Simulation summary

DFT-r2SCAN gives K$_2$Co$_3$S$_4$ (Fmmm) a field gradient Vzz (K) of -1.10 ×10²¹ V/m², a field gradient's asymmetry (K) of 0.08, a quadrupole coupling size (K) of 1.61 MHz, a highest NQR line (K) of 0.805 MHz, a field gradient Vzz (S) of -4.29 ×10²¹ V/m² and a field gradient's asymmetry (S) of 0.09.
r2SCAN+U gives BaLu2CuO5 (Pnma) a field gradient Vzz (Ba) of 11.2 ×10²¹ V/m², a field gradient's asymmetry (Ba) of 0.18, a quadrupole coupling size (Ba) of 63.8 MHz, a highest NQR line (Ba) of 32.1 MHz, a field gradient Vzz (Cu) of -13.1 ×10²¹ V/m² and a field gradient's asymmetry (Cu) of 0.01.
r2SCAN+U predicts that K$_2$NaUCl$_6$ (P2$_1$/c) has a field gradient Vzz (K) of -0.81 ×10²¹ V/m², a field gradient's asymmetry (K) of 0.79, a quadrupole coupling size (K) of 1.19 MHz, a highest NQR line (K) of 0.652 MHz, a field gradient Vzz (Na) of 0.11 ×10²¹ V/m² and a field gradient's asymmetry (Na) of 0.59.
r2SCAN+rVV10 gives La$_6$ReCl$_{10}$ (P1) a field gradient Vzz (Re) of -73.5 ×10²¹ V/m², a field gradient's asymmetry (Re) of 0.75, a quadrupole coupling size (Re) of 3448 MHz and a highest NQR line (Re) of 950 MHz.
DFT-r2SCAN predicts that Co$_5$Si (P4/mmm) has a field gradient Vzz (Si) of -1.61 ×10²¹ V/m² and a field gradient's asymmetry (Si) of 0.00.
DFT-r2SCAN gives MgCu$_4$Al (F$\bar{4}$3m) a field gradient Vzz (Mg) of 0.00 ×10²¹ V/m², a field gradient Vzz (Cu) of -6.49 ×10²¹ V/m², a field gradient's asymmetry (Cu) of 0.00, a quadrupole coupling size (Cu) of 34.5 MHz, a highest NQR line (Cu) of 17.3 MHz and a field gradient Vzz (Al) of 0.00 ×10²¹ V/m².
r2SCAN+rVV10 predicts that BaAgTe$_2$S$_4$ (I$\bar{4}$2m) has a field gradient Vzz (Te) of -70.4 ×10²¹ V/m², a field gradient's asymmetry (Te) of 0.00, a field gradient Vzz (S) of 16.4 ×10²¹ V/m², a field gradient's asymmetry (S) of 0.43, a quadrupole coupling size (S) of 27.6 MHz and a highest NQR line (S) of 14.2 MHz.
DFT-r2SCAN gives YBiCu2O2S2 (P4mm) a field gradient Vzz (Y) of 4.54 ×10²¹ V/m², a field gradient's asymmetry (Y) of 0.00, a field gradient Vzz (Bi) of -17.3 ×10²¹ V/m², a field gradient's asymmetry (Bi) of 0.00, a quadrupole coupling size (Bi) of 177 MHz and a highest NQR line (Bi) of 29.5 MHz.
r2SCAN+rVV10 gives C$_{17}$H$_{11}$N$_2$O$_4$Re (P$\bar{1}$) a field gradient Vzz (Re) of -6.15 ×10²¹ V/m², a field gradient's asymmetry (Re) of 0.57, a quadrupole coupling size (Re) of 288 MHz and a highest NQR line (Re) of 81.9 MHz.
r2SCAN+rVV10 gives Na3CeSb3Se8 (R-3m) a field gradient Vzz (Na) of -0.153 ×10²¹ V/m², a field gradient's asymmetry (Na) of 0.30, a quadrupole coupling size (Na) of 0.384 MHz, a highest NQR line (Na) of 0.195 MHz, a field gradient Vzz (Sb) of -2.02 ×10²¹ V/m² and a field gradient's asymmetry (Sb) of 0.41.
DFT-r2SCAN gives LaRhGa$_4$Ge$_2$ (P4/mmm) a field gradient Vzz (Ga) of 9.42 ×10²¹ V/m², a field gradient's asymmetry (Ga) of 0.56, a quadrupole coupling size (Ga) of 38.9 MHz, a highest NQR line (Ga) of 20.5 MHz, a field gradient Vzz (Ge) of 0.75 ×10²¹ V/m² and a field gradient's asymmetry (Ge) of 0.00.
r2SCAN+U gives KLi$_3$Fe(C$_2$O$_4$)$_3$ (C2/c) a field gradient Vzz (K) of 1.07 ×10²¹ V/m², a field gradient's asymmetry (K) of 0.07, a quadrupole coupling size (K) of 1.56 MHz, a highest NQR line (K) of 0.779 MHz, a field gradient Vzz (Fe) of 18.0 ×10²¹ V/m² and a field gradient's asymmetry (Fe) of 0.62.
DFT-r2SCAN predicts that V$_2$CrIr$_9$ (P4/mmm) has a field gradient Vzz (V) of 0.00 ×10²¹ V/m², a field gradient Vzz (Cr) of 1.06 ×10²¹ V/m², a field gradient's asymmetry (Cr) of 0.00, a quadrupole coupling size (Cr) of 3.84 MHz and a highest NQR line (Cr) of 1.92 MHz.
r2SCAN+rVV10 gives Ba$_2$Cu$_2$PaSe$_5$ (C2/m) a field gradient Vzz (Ba) of 5.53 ×10²¹ V/m², a field gradient's asymmetry (Ba) of 0.63, a quadrupole coupling size (Ba) of 31.5 MHz, a highest NQR line (Ba) of 16.8 MHz, a field gradient Vzz (Cu) of 1.70 ×10²¹ V/m² and a field gradient's asymmetry (Cu) of 0.29.
DFT-r2SCAN gives aragonite (calcium carbonate) a field gradient Vzz (Ca) of -0.42 ×10²¹ V/m², a field gradient's asymmetry (Ca) of 0.15, a quadrupole coupling size (Ca) of 0.412 MHz, a highest NQR line (Ca) of 0.088 MHz, a field gradient Vzz (C) of 3.16 ×10²¹ V/m² and a field gradient's asymmetry (C) of 0.06. In experiments on it, the quadrupole coupling is 0.25 MHz (for Ca, give or take 0.05, for ⁴³Ca, by solid-state nuclear magnetic resonance, on powdered pearl and coral).
DFT-r2SCAN gives Fe$_2$CoAuN (P4/mmm) a field gradient Vzz (Fe) of 5.01 ×10²¹ V/m², a field gradient's asymmetry (Fe) of 0.77, a field gradient Vzz (Co) of -1.37 ×10²¹ V/m², a field gradient's asymmetry (Co) of 0.00, a quadrupole coupling size (Co) of 13.9 MHz and a highest NQR line (Co) of 2.97 MHz.